LDA (VWN) run on antifluorite sodium monosulfide (No. 225), external pressure of 2 GPa finished: electron band mass = 0.27 m_0
GLLB-SC run on wurtzite aluminium nitride (No. 186), (10-10)-plane biaxial strain: +0.5% finished: electron band mass = 0.32 m_0
DFT-PBEsol run on Al3PAsSb (Imm2) (remark: doubtful) finished: electron band mass = 0.33 m_0
DFT-PBEsol run on akimotoite (MgSiO3) (R-3), at 12 GPa finished: electron band mass = 0.41 m_0
DFT (LDA) run on wurtzite zinc telluride, external pressure of 1.5 GPa (remark: doubtful: the result may have an error that comes from the set-up or the analysis) finished: electron band mass = 0.13 m_0; vs measured: ZnTe (F-43m) at ambient pressure: electron mass = 0.12 m_e (average weighted mass)
DFT-PBEsol run on zinc blende boron monophosphide, external pressure of 6 GPa finished: electron band mass = 0.31 m_0; vs measured: BP (zincblende, F-43m) at ambient pressure: electron mass = 0.67 m_e (300 K)
PBE+D4 run on K2CaC2O6 (No. 166), (0001)-plane biaxial strain: +1.5% finished: electron band mass = 1.19 m_0
rSCAN run on cubic barium dichloride (No. 225) finished: electron band mass = 0.96 m_0
DFT-PBEsol run on defect chalcopyrite cadmium selenogallate (No. 82) finished: electron band mass = 0.13 m_0; vs measured: electron mass = 0.14 m_e (single crystal, 13 K, analysis of measured exciton spectra)
DFT-PBEsol run on ScAl2N3 (I-4m2) (remark: doubtful) finished: electron band mass = 0.46 m_0
GLLB-SC run on ZrSiO4 (I41/amd) (remark: doubtful) finished: electron band mass = 2.32 m_0
DFT-r2SCAN run on 3C-carborundum finished: electron band mass = 0.29 m_0; vs measured: electron mass = 0.32 m_e (3C, conductivity)
AM05 run on Zn4TeSSe2 (Pm) finished: electron band mass = 0.12 m_0
DFT-r2SCAN run on KInS2 (No. 166) finished: electron band mass = 0.28 m_0
DFT-PBEsol run on zinc blende beryllium selenide, (001)-plane biaxial strain: -2.25% finished: electron band mass = 0.34 m_0
DFT-PBE run on BaPbZr2O6 (No. 121) (remark: doubtful) finished: electron band mass = 0.48 m_0
DFT (LDA) run on CaMg2Sb2 (P-3m1) finished: electron band mass = 0.29 m_0
r2SCAN+D3(BJ) run on LiBGeS4 (I-4) finished: electron band mass = 1.07 m_0
DFT-PBEsol run on NaLi2Sb (No. 225) finished: electron band mass = 0.26 m_0
DFT-PBEsol run on YAlN2 (P3m1), +1.5% biaxial strain in the (0001) plane finished: electron band mass = 0.24 m_0
LDA+U run on TiSiO4 (titanium orthosilicate) (No. 82), lattice parameters set to GeSiO4 values (remark: doubtful) finished: electron band mass = 3.66 m_0
DFT-PBEsol run on ordered CaTe0.5S0.5 (No. 123) finished: electron band mass = 0.32 m_0
MS2 run on CdZnS2 (P-4m2), on the lattice of CdZnSe2 finished: electron band mass = 0.15 m_0
rSCAN run on ordered Rb0.25K0.75F (No. 221) finished: electron band mass = 0.53 m_0
GLLB-SC run on AlB3N4 (Pmm2) finished: electron band mass = 0.84 m_0
r2SCAN+D4 run on Y2CI2 (No. 166) finished: electron band mass = 0.55 m_0
HSE06 with spin-orbit coupling where it matters run on Pb2TeI2 (No. 164), carriers: electrons finished: electron band mass = 0.21 m_0
LAK run on wurtzite aluminum monophosphide finished: electron band mass = 0.34 m_0
DFT-PBEsol run on half-Heusler ScNiSb (No. 216), external pressure of 2.5 GPa (remark: doubtful: the gap is so narrow that the bands may be inverted) finished: electron band mass = 0.79 m_0
DFT-r2SCAN run on anti-Ruddlesden-Popper Ba4Sb2O (I4/mmm) finished: electron band mass = 0.26 m_0
WC run on rock salt strontium monoselenide, under uniaxial strain of -0.75% in the [001] direction (remark: doubtful) finished: electron band mass = 0.37 m_0
DFT-PBEsol run on ordered Sc0.5Ga0.5N (No. 156), (0001)-plane biaxial strain: +2% finished: electron band mass = 0.19 m_0